Crystal, Space group, System, Theory, Result, experiment
Y2PdAg, Fm-3m, -, vdW-DF2, formation energy -0.67 eV/atom, -
BiCdISe2, No. 12, -, HSE06 with spin–orbit coupling, undoped carriers of each sign (900 K) 1.2e+16 per cm³, -
MgGeN2, I-42d, -, evGW0 from r2SCAN, least direct gap by evGW0 4.61 eV, "MgGeN2 (Pna21): band gap 4.28 eV (film, optical transmittance)"
Sc4SnC2Sb, P-6m2, -, HSE06 hybrid DFT, density of states within about 0.2 eV of the Fermi level 0.284 states/eV per atom, -
TaAgAl2, P4/mmm, -, r2SCAN meta-GGA, field gradient Vzz (Al) 3.15 ×10²¹ V/m²; field gradient's asymmetry (Al) 0.15; quadrupole coupling size (Al) 11.2 MHz; highest NQR line (Al) 3.33 MHz, -
C16H11BrO, P21/c, at 1 GPa, HSE06+D3, lattice constant a 8.943 Å; lattice constant b 7.937 Å; lattice constant c 17.19 Å; density 1.743 g/cm³; mean distance to the nearest neighbour 1.175 Å; shortest distance from H to its first shell of neighbours 1.080 Å, -
C12H24Br8Fe3N24, No. 147, -, r2SCAN+rVV10, mean Bader charge (Fe) 1.34 e; mean Bader charge (C) 0.70 e; mean Bader charge (N) -0.46 e; mean Bader charge (H) 0.12 e; mean Bader charge (Br) -0.54 e, -
CaHfZn2, No. 123, -, r2SCAN meta-GGA, quadrupole coupling size (Hf) 1776 MHz; highest NQR line (Hf) 381 MHz; field gradient Vzz (Zn) 1.46 ×10²¹ V/m²; field gradient's asymmetry (Zn) 0.00; quadrupole coupling size (Zn) 4.30 MHz; highest NQR line (Zn) 1.29 MHz, -